Cr3GeC (Cmcm) by r2SCAN → volume 11.8 Å³/atom
MnO2 (P-3m1) by PBE → volume 9.4 Å³/atom; vs experiment: MnO2 (P42/mnm): volume 9.30 Å³/atom (diffraction)